DFT results

monoclinic CsReOF₆ (space group P2₁/c, monoclinic) was studied in r2SCAN shifted to the HSE06 gap, where its real part of the refractive index at 589 nm with the electric field 44° off the a axis equals 1.62, its index of refraction for b-polarized light (589 nm) equals 1.62 and its refractive index at 42° from [001] at a wavelength of 589 nm equals 1.77.
Within r2SCAN+rVV10, orthorhombic MgZrSb₂ (space group Imm2, orthorhombic) is found to have a g(E_F) of 0.22 per eV per atom.
Within rVV10, trigonal HfZr₄Se₁₀ (space group P3̄m1, trigonal) (+3% [112̄0] uniaxial strain) is found to have a lowest zone-centre optic mode frequency (negative when imaginary) of 13.48 cm-1.
Within r²SCAN, rhombohedral BaRhZnGa (space group R3m, rhombohedral) is found to have a Bader volume averaged over Ba sites of 30.5 Å3, a Bader volume averaged over Rh sites of 25.4 Å3, a Bader volume averaged over Zn sites of 19.7 Å3 and a Bader volume averaged over Ga sites of 20.0 Å3.
Within TPSS, tetragonal Ti₂TaPb (space group P4/mmm, tetragonal) is found to have a DOS within ~0.2 eV of E_F of 0.692 states/eV per atom and an average band velocity magnitude at E_F of 3.595 10⁵ m/s.
Within r²SCAN, orthorhombic NaCu₂SnF₈ (space group Cmmm, orthorhombic) is found to have a site-projected magnetic moment of Cu of 0.43 μB.
NaHgReO4 (space group Cmcm) was studied in r2SCAN+rVV10, where its conduction-band effective mass equals 2.70 m_e.
Within r2SCAN + spin-orbit coupling, holes in BaZnB2O5 (space group C2) is found to have a S (900 K, doping 1e+18 cm⁻³) of 821 μV K⁻¹, a S (900 K, doping 1e+19 cm⁻³) of 622 μV K⁻¹, a S (900 K, doping 1e+20 cm⁻³) of 424 μV K⁻¹ and a S (900 K, doping 1e+21 cm⁻³) of 223 μV K⁻¹.
Within r2SCAN+rVV10 with HSE06 band edges, As_Sb in CuAu-ordered Ga₂SbAs (space group P4̄m2, tetragonal) (under the most favorable growth conditions for the defect) is found to have a formation energy in the 0 charge state with the Fermi level at the valence band maximum of -0.10 eV.
Within r2SCAN+rVV10, rhombohedral SrGe₂P₂ (space group R3̄m, rhombohedral) (temperature: 600 K) is found to have a lattice thermal conductivity κ_L of 2.8 W m-1 K-1, a lattice contribution to thermal conductivity in the isotopically pure limit of 2.8 W m-1 K-1, a κ_lat (grain size 100 nm) of 2.4 W m-1 K-1, a lattice component of thermal diffusivity of 1.5 mm²/s, a constant-volume volumetric heat capacity ρc_v of 1.86 MJ/(m³ K) and a heat-capacity-weighted relative anharmonic linewidth (% of phonon frequency) of 3.4.
orthorhombic HHgOF (space group Pmn2₁, orthorhombic) (lattice fixed to that of HCdOF) was studied in QSGW, where its calculated direct gap E_g,dir equals 3.168 eV.
cubic Cs₂CaGeBr₆ (space group Fm3̄m, cubic) was studied in r2SCAN+rVV10, where its VBM-referenced center of mass of the occupied Br 4p partial DOS equals -1.72 eV.
Ge2Ga2Te5 (space group P-3m1) (-1% biaxial strain in the (0001) plane) was studied in rev-vdW-DF2 (remark: doubtful), where its strain-induced change in total energy equals 1.615 meV per atom.
Mg6In5Sn (space group Cmmm) was studied in r²SCAN, where its In 5s partial density of states at the Fermi level per eV per In atom equals 0.083, its In 5p partial density of states at the Fermi level per eV per In atom equals 0.38, its Sn 5s partial density of states at the Fermi level per eV per Sn atom equals 0.072 and its Sn 5p partial density of states at the Fermi level per eV per Sn atom equals 0.36.
Within r²SCAN, monoclinic Al₂Ge₂O₇ (space group C2/m, monoclinic) is found to have an O 2p orbital occupancy per atom of 5.1 and a VBM-referenced center of mass of the occupied O 2p partial DOS of -2.56 eV.
rhombohedral NaNbO₂ (space group R3m, rhombohedral) was studied in r²SCAN, where its mean atomic volume equals 11.0 Å³ per atom. Experimentally, NaNbO2 (P63/mmc) has a volume of 11.01 Å³/atom (diffraction).
Within r2SCAN+rVV10 shifted to the HSE06 gap, GdAg3Br6 (space group C2) is found to have a refractive index at 34° from [001] at a wavelength of 589 nm of 2.06, an index of refraction for b-polarized light (589 nm) of 2.07 and a real part of the refractive index at 589 nm with the electric field 14° off the a axis of 2.08.
Within r2SCAN+rVV10, orthorhombic YF₃(101)/monoclinic BiO₂(111) is found to have a separation work of 0.89 J/m², a shortest interatomic distance across the interface of 2.20 angstrom and an interfacial dipole shift of -0.08 eV.
trigonal Au₃Ga₂ (space group P3̄m1, trigonal) was studied in PBEsol (remark: without LO-TO splitting), where its maximum zone-center phonon frequency (no LO-TO splitting) equals 174 cm-1.
Within N12, S substituting for Br in Ba2F2BrI (space group P4mm) (1 in 4) (remark: doubtful: it includes the strain energy of another functional's geometry) is found to have a substitution energy E_sub of 2.76 eV.
monoclinic NaLiPuCl₅ (space group C2/c, monoclinic) was studied in r2SCAN+rVV10 shifted to the HSE06 gap, where its refractive index at 12° from [001] at a wavelength of 589 nm equals 1.65, its index of refraction for b-polarized light (589 nm) equals 1.65 and its real part of the refractive index at 589 nm with the electric field 11° off the a axis equals 1.66.
monoclinic YSc₂HfP₄ (space group P2/m, monoclinic) was studied in r²SCAN, where its ε_2^inter(0.5 eV) equals 2.2, its ε_2^inter(0.75 eV) equals 2.8, its ε_2^inter(1 eV) equals 4.6, its ε_2^inter(1.25 eV) equals 7.5, its ε_2^inter(1.5 eV) equals 8.0 and its ε_2^inter(2 eV) equals 8.9.
cubic ZrN(100)/cubic HfIr₃(110) was studied in r2SCAN+rVV10, where its separation work equals 3.55 J/m², its shortest interatomic distance across the interface equals 2.21 angstrom and its Φ(ZrN) − Φ(HfIr₃) equals -2.52 eV.
trigonal KIrZnH₆ (space group P312, trigonal) was studied in r²SCAN, where its bulk modulus B equals 41 GPa.
Cl_Se in gamma-GaSe (space group R3m, rhombohedral) (3a position with (x, y, z) = (0, 0, 0.48)) was studied in HSE06, where its ε(+/-) − E_v equals 1.25 eV and its E_c − ε(+/-) equals 0.58 eV.
Sc5Hf2Zr4 (space group C2/m) was studied in r²SCAN, where its mean atomic volume equals 23.4 Å³ per atom.
Hf2In2C (space group R-3m) was studied in r²SCAN, where its lightness (L*) equals 78, its a* equals 1, its CIELAB b* equals 3 and its chroma C* equals 3.
monoclinic Tl₃LaSc₂Te₆ (space group C2/m, monoclinic) was studied in r2SCAN+rVV10, where its Tl 6s orbital occupancy per atom equals 1.9, its VBM-referenced center of mass of the occupied Tl 6s partial DOS equals -5.55 eV, its Tl 6p orbital occupancy per atom equals 1.1, its La 5d orbital occupancy per atom equals 1.9, its La 4f orbital occupancy per atom equals 0.2 and its VBM-referenced center of mass of the occupied La 4f partial DOS equals -1.99 eV.
Within r2SCAN+rVV10, triclinic SrTa₄S₈ (space group P1̄, triclinic) is found to have a bulk modulus B of 65 GPa.
Within r²SCAN, monoclinic MgNiSn₃ (space group C2/m, monoclinic) is found to have a reflection dip wavelength λ_dip of 440 nm and a reflectivity at the dip of 60 %.
triclinic PdTeI₂ (space group P1̄, triclinic) was studied in HSE06 + spin-orbit coupling, where its intrinsic Seebeck coefficient at 300 K equals -250 μV K⁻¹, its intrinsic Seebeck coefficient at 600 K equals -151 μV K⁻¹ and its intrinsic Seebeck coefficient at 900 K equals -121 μV K⁻¹.
Rb2CaSn2S4 (space group C2/m) was studied in r2SCAN+rVV10, where its Rb 4p orbital occupancy per atom equals 6.0, its VBM-referenced center of mass of the occupied Rb 4p partial DOS equals -11.98 eV, its Sn 5s orbital occupancy per atom equals 1.6, its VBM-referenced center of mass of the occupied Sn 5s partial DOS equals -6.51 eV, its Sn 5p orbital occupancy per atom equals 2.1 and its S 3p orbital occupancy per atom equals 5.0.